Computed values

1. ZnCs3Cl5 in I4/mcm, no. 140: a hybrid's calculation of manganese's light (HSE06 ΔSCF on r²SCAN+U's structure, scaled to measurement) energy of Mn²⁺'s emission 2.25 eV
2. cadmium hafnate in Pnma, no. 62: a hybrid's calculation of manganese's light (HSE06 ΔSCF on r²SCAN+U's structure, scaled to measurement) energy of Mn²⁺'s emission 1.99 eV